| crystal | symmetry | case | functional | remark | calculated band gap [eV] | experiment |
|---|---|---|---|---|---|---|
| orthorhombic AlSiCN | Pmn2_1 | - | HSE06 | - | 4.03 | - |
| tetragonal Cu2ZnSnS4 | P-42m | - | HSE06 | - | 0.98 | - |
| monoclinic AgAu7Ga3 | C2/m | - | r2SCAN | - | 0.00 | - |
| TlCdVO4 | P21/m | - | HSE06 | - | 3.98 | - |
| orthorhombic Ga4SnS7 | Pmn2_1 | - | HSE06 | - | 3.60 | Ga4SnS7 (monoclinic, Pc): band gap = 3.1 eV |
| orthorhombic KNa2PuO5 | Immm | - | r2SCAN | - | 1.97 | - |
| monoclinic KPuGeO5 | C2/c | - | r2SCAN | - | 0.92 | - |
| ZrNbC | P-3m1 | 2 + 2 superlattice | r2SCAN | - | 0.00 | - |
| orthorhombic Cu2Ta4O11 | Ama2 | - | r2SCAN | - | 1.21 | - |
| triclinic C7H8N2OS2 | P-1 | - | HSE06 | - | 2.59 | - |
| hexagonal BiTeCl | P6_3mc | after r2SCAN+rVV10 structural relaxation | HISS | - | 2.02 | band gap = 0.77 eV (an absorption edge that doping may raise slightly, at 5 K, by infrared transmission, on thin flakes) |
| tetragonal Ca2Eu2As2O | I4/mmm | periodic 1/1 multilayer | HSE12s | doubtful | 1.05 | - |
| Ce2Th3O9 | I-4m2 | - | HSE06 | - | 1.95 | - |
| Ni3Sn2V(PO4)6 | R3 | - | HSE06 | - | 2.58 | - |
| cubic GaP | - | - | DSH | - | 2.29 | band gap = 2.3 eV (p-type) |
| α-Sb2Te3 | - | sheared by +2.4% between the [1-100] and [11-20] axes | r²SCAN+D3(BJ) | - | 0.21 | unstrained Sb2Te3 (R-3m): band gap = 0.28 eV |
| cubic Mg2SiS4 | Fd-3m | - | r2SCAN | - | 1.71 | - |
| CdI2-type MnI2 | - | - | optB88-vdW | - | 1.51 | MnI2 (P-3m1): band gap = 4.4 eV (film, 1 layer, scanning tunnelling microscopy and spectroscopy) |
| Cs2Cd2SSe2 | C2/m | -2% biaxial strain in the (100) plane | HSE06 | - | 2.33 | - |
| orthorhombic SrBiCuS2Se | Cmcm | - | LDA | - | 1.09 | - |
| Cd3ZnSe2Te2 | R3m | - | r2SCAN | - | 0.69 | - |
| orthorhombic ordered Mg0.5Cd0.25Zn0.25Se | Pmm2 | - | evGW0@r²SCAN | - | 3.15 | - |
| orthorhombic Ba2BiInS5 | Cmc2_1 | - | AM05 | - | 1.47 | band gap = 1.55 eV |
| monoclinic HfTaNb2S8 | C2/m | +2% (100) biaxial strain | HSE06+D3(BJ) | - | 0.00 | - |